First-principles data

With r²SCAN, we obtain for CsAgPtF6 (P312) a calculated least direct gap of 2.75 eV and a calculated band gap with spin-orbit coupling of 2.69 eV. With HSE, we obtain for La2AuS4 (No. 14) a calculated least direct gap of 2.67 eV, a calculated band gap with spin-orbit coupling of 2.47 eV and a calculated least direct gap with spin-orbit coupling of 2.65 eV. With r²SCAN, we obtain for low-temperature monoclinic barium bismuthate (No. 14) a calculated least direct gap of 1.29 eV. With HSE, we obtain for SrRhF6 (R-3) a calculated least direct gap of 2.32 eV. With r2SCAN+rVV10, we obtain for C8H2O3Br2 (No. 2) a calculated least direct gap of 2.67 eV. Calculations on Ca2Cu2ThS5 (No. 12) with HSE yield a calculated least direct gap of 1.90 eV, a calculated band gap with spin-orbit coupling of 1.72 eV and a calculated least direct gap with spin-orbit coupling of 1.90 eV. With HSE, we obtain for Ag2FeSn3Se8 (No. 166) a calculated least direct gap of 0.32 eV. Calculations on CdFe3(CO3)4 (No. 1) with HSE yield a calculated least direct gap of 3.32 eV. With HSE, we obtain for RhIrBr6 (No. 5) a calculated least direct gap of 2.45 eV, a calculated band gap with spin-orbit coupling of 2.24 eV and a calculated least direct gap with spin-orbit coupling of 2.34 eV. With HSE, we obtain for Ba2Zr7O16 (No. 148) a calculated least direct gap of 5.67 eV. With HSE, we obtain for Cs3AsTe4 (No. 62) a calculated least direct gap of 1.13 eV. With r2SCAN+rVV10, we obtain for CsLiO (No. 64) a calculated least direct gap of 2.89 eV. With HSE, we obtain for Sr2Zn(SeO3)3 (No. 2) a calculated least direct gap of 5.49 eV and a calculated band gap with spin-orbit coupling of 5.44 eV. Calculations on C6H8BKN4 (No. 36) with r2SCAN+rVV10 yield a calculated least direct gap of 4.96 eV. Calculations on Sr2Mg2Sb3 (C2/m) with HSE yield a calculated least direct gap of 0.88 eV. Calculations on LiGdCl4 (No. 88) with r²SCAN yield a calculated least direct gap of 3.59 eV. Calculations on InVBr3 (Pnma) with HSE yield a calculated least direct gap of 2.44 eV. With HSE, we obtain for Bi3InTe6 (No. 8) a calculated least direct gap of 1.12 eV. With HSE, we obtain for ordered Cs0.5K0.5BrF (No. 107) a calculated least direct gap of 3.61 eV and a calculated band gap with spin-orbit coupling of 3.44 eV. Calculations on cadmium oxide (CdO) (No. 225) with HSE yield a calculated least direct gap of 2.27 eV and a calculated band gap with spin-orbit coupling of 0.88 eV. Experiment gives it a smallest direct gap of 2.3 eV (rock salt) and a band gap of 0.84 eV (rocksalt, 300 K, indirect). With PBE0, we obtain for potassium trimolybdate (K2Mo3O10) (No. 15) a calculated least direct gap of 5.81 eV. Calculations on KHPO3F (No. 4) with r²SCAN yield a calculated least direct gap of 6.04 eV. Calculations on zirconium tetrafluoride (ZrF4) (No. 63) with HSE yield a calculated least direct gap of 7.37 eV. Calculations on CsAcTa2O7 (No. 123) with HSE yield a calculated least direct gap of 4.16 eV and a calculated band gap with spin-orbit coupling of 3.86 eV. With HSE, we obtain for NaGd2F7 (No. 166) a calculated least direct gap of 8.90 eV. Calculations on half-Heusler YNiBi (F-43m) with r²SCAN yield a calculated least direct gap of 0.89 eV. Calculations on CaTbAlTe4 (No. 62) with HSE (remark: 4f levels left out) yield a calculated least direct gap of 2.02 eV and a calculated band gap with spin-orbit coupling of 1.78 eV. With HSE, we obtain for YAgSeS (Cmm2) a calculated least direct gap of 1.84 eV and a calculated band gap with spin-orbit coupling of 1.83 eV. Calculations on potassium yttrium pyrophosphate (KYP2O7) (No. 14) with r²SCAN yield a calculated least direct gap of 5.91 eV. Calculations on gallium tantalate (GaTaO4) (No. 33) with HSE yield a calculated least direct gap of 5.00 eV, a calculated band gap with spin-orbit coupling of 4.85 eV and a calculated least direct gap with spin-orbit coupling of 4.96 eV. In experiments on GaTaO4 (P2/c), the band gap is 4.61 eV (powder, diffuse reflectance). With HSE, we obtain for SrPdP6 (C2/m) a calculated least direct gap of 0.79 eV and a calculated band gap with spin-orbit coupling of 0.53 eV. With HSE, we obtain for CaLuCuSeS2 (No. 63) a calculated least direct gap of 2.21 eV and a calculated band gap with spin-orbit coupling of 2.09 eV.